Computed values

Calculations on Bi2SiTe5 in R-3m with r2SCAN+rVV10 yield a volumetric mass density of 7.15 g/cm^3, an energy relative to the most stable decomposition products of 200 meV atom⁻¹, a cohesive energy (E_coh) of 2.83 eV atom⁻¹ and a N(E_F) of 0.25 per eV per atom.
Calculations on scheelite-type zirconium orthosilicate (biaxially strained by +2.4% in the (001) plane, cell otherwise fixed) with DFT (PBEsol) yield a lowest optical phonon frequency at Γ (imaginary shown as negative) of 182.2 cm⁻¹.
With r2SCAN shifted to the HSE06 gap, we obtain for SnMn2S4 in Cmmm a theoretical energy difference ΔE (absorption onset minus band gap) of 1.04 eV, a direct absorption onset at α = 10 μm⁻¹ of 3.38 eV, a coefficient of direct absorption for 589 nm light of 0.14 per μm and an ideal PCE at 0.5 μm absorber thickness (direct transitions only) of 8.0 %.
Calculations on mercuric telluride (HgTe) in F-43m with PET-OMat-S (machine-learned potential) yield a V/N of 37 Å³/atom. Experimentally, it has a volume of 34.01 Å³/atom (diffraction).
Calculations on FeCu3S8 in R-3 with DFT (r2SCAN) yield a number of electrons in occupied 3d states per Cu atom of 9.6, an occupied Cu 3d band center relative to the Fermi level of -2.74 eV, a number of electrons in occupied 3d states per Fe atom of 6.8, an occupied Fe 3d band center relative to the Fermi level of -1.91 eV, a number of electrons in occupied 3p states per S atom of 4.4 and an occupied S 3p band center relative to the Fermi level of -4.70 eV.
With r2SCAN shifted to the HSE06 gap, we obtain for CdDy2Ge4O12 in P-1 (remark: 4f levels left out) a direct absorption onset at α = 1 μm⁻¹ of 4.98 eV, a theoretical energy difference ΔE (absorption onset minus band gap) of 0.31 eV, a direct absorption onset at α = 10 μm⁻¹ of 6.06 eV, a coefficient of direct absorption for 589 nm light of 0.00 per μm and an ideal PCE at 0.5 μm absorber thickness (direct transitions only) of 0.0 %.
Calculations on FeTa2 in I4/mmm with DFT (r2SCAN) yield an electric field gradient V_zz at Ta of 2.64 ×10²¹ V/m², a η of the EFG at Ta of 0.00, a Ta NQCC (absolute value) of 203 MHz, a highest-frequency Ta NQR line of 43.4 MHz, an electric field gradient V_zz at Fe of -3.39 ×10²¹ V/m² and a η of the EFG at Fe of 0.00.
With DFT (r2SCAN), we obtain for RuMn3Ta4 in Pmmm (remark: metallic, and in good metals electrons carry most of the heat) a ratio of bulk to shear moduli (K/G) of 2.02, a longitudinal acoustic velocity of 5.53 km s⁻¹, a shear-wave speed c_s of 3.02 km s⁻¹, a Debye sound velocity v_D of 3.36 km s⁻¹, a Debye temperature (Θ_D) of 410 K and a minimal lattice thermal conductivity (k_min) of 1.1 W m-1 K-1.
Calculations on GeSn11 in P31m (sheared by +4.5% between the [0001] and [1-100] axes) with DFT (PBEsol) yield a density of states N(E) averaged over approximately E_F ± 0.4 eV of 0.105 states/eV per atom, an elastic strain energy of 3.913 meV atom⁻¹ and a shear stress of 0.828 GPa.
With DFT (r2SCAN), we obtain for Al2Ga2Mg7 in C2/m a bare intraband plasma frequency ħω_p of 5.90 eV, an unscreened plasma energy (minimum over polarisation directions) of 5.47 eV, a lowest plasmon energy of 12.51 eV, a negative of the ratio of the real to the imaginary part of the permittivity at 633 nm of 1.4, a solar-weighted absorptance of an optically thick sample of 17 % and a luminous transmittance T_lum for a 10 nm thin film of 15 %.
With DFT (r2SCAN), we obtain for TiYAs in P4/nmm a reflectance at 450 nm of 37 %, a reflectance at 550 nm of 43 %, a reflectance at 633 nm of 43 % and a reflectance at 650 nm of 43 %.
Calculations on ZnMgSe2 in P-4m2 with r2SCAN+rVV10 yield a volumetric mass density of 4.25 g/cm^3, an energy relative to the most stable decomposition products of 30 meV atom⁻¹ and a cohesive energy (E_coh) of 3.35 eV atom⁻¹.